DFT results

Compound  Space group  System  Theory  Result  expt.
Cu2SiSe3  Imm2, No. 44  -  DFT-r2SCAN  density 5.24 g/cm³; energy above competing phases 25 meV/atom; cohesive energy 3.69 eV/atom; states at Fermi level 0.05 per eV per atom  Cu2SiSe3 (β, monoclinic, Cc): density = 5.15 g/cm³
RbZr3C2O2  P3m1, No. 156  -  DFT-r2SCAN  resistivity at 300 K of a square wire 8 nm wide in r2SCAN 27.9 μΩ cm  -
Bi2Sb2S3Te2Se  Cm, No. 8  ultrathin sheet, 1 layer  PBE+D3(BJ)  cleavage energy 0.46 J/m2  -
ThPtZn  Pnma, No. 62  (210) facet  PET-MAD  adsorption energy of whole CH4 by a learned potential, which relaxed the structures -0.46 eV  -
antifluorite K2Se  -  -  DFT-r2SCAN  Poisson's ratio (Hill average) 0.291; longitudinal speed of sound in a polycrystal 3.559 km/s; transverse speed of sound in a polycrystal 1.931 km/s; elastic Debye temperature 191.1 K  -
Zr3Pd4Bi4  P-43m, No. 215  -  DFT-PBE  net moment 0.00 μB/atom  -
K2NiF6  Fm-3m, No. 225  -  DFT-r2SCAN  density 3.233 g/cm³; mean distance to the nearest neighbour 2.020 Å; lattice constant a 8.018 Å; mean distance from the Ni site to its 6 nearest neighbours 1.784 Å  a = 8.11 Å (cubic)
TiOBr  Pmmn, No. 59  -  DFT-PBE  net moment 0.00 μB/atom  -
Zn2Pt3O8  C2/m  -  Slack's formula on r²SCAN's elastic constants  lattice thermal conductivity at 300 K by Slack's formula 2.4 W/(m K)  -
BaNb4O6  P4/mmm, No. 123  element: O  r²SCAN, initial state alone  mean initial-state estimate of the O 1s binding energy 530.16 eV; range of the initial-state estimates of O 1s over the sites 1.54 eV  -
sulvanite Cu3NbTe4  -  -  DFT-PBEsol  static permittivity 11.1  -
ordered Mg0.5Zn0.5O  Pmn21, No. 31  (100) facet, 8.3 Å film  DFT-PBE  theoretical band gap 2.12 eV  Mg0.5Zn0.5O (alloy, P63mc): band gap = 4.5 eV (film)
MgAuSb  P63/mmc, No. 194  -  DFT-PBE  density 8.70 g/cm³; energy above competing phases 257 meV/atom; cohesive energy 2.59 eV/atom; states at Fermi level 0.45 per eV per atom  -
VPtNi  Imm2, No. 44  -  PET-OMat-S (machine-learned potential)  volume 13.1 Å³/atom  -
U2Ge  Pnma  -  DFT-r2SCAN  largest atomic moment 1.72 μB; magnetisation 0.00 T; size of the spin polarisation at Fermi level 0.0 %; lead of parallel spins over the best other order -34 meV per magnetic atom  -
HgWO4  C2/c, No. 15  -  DFT-HSE06  theoretical band gap 3.66 eV  -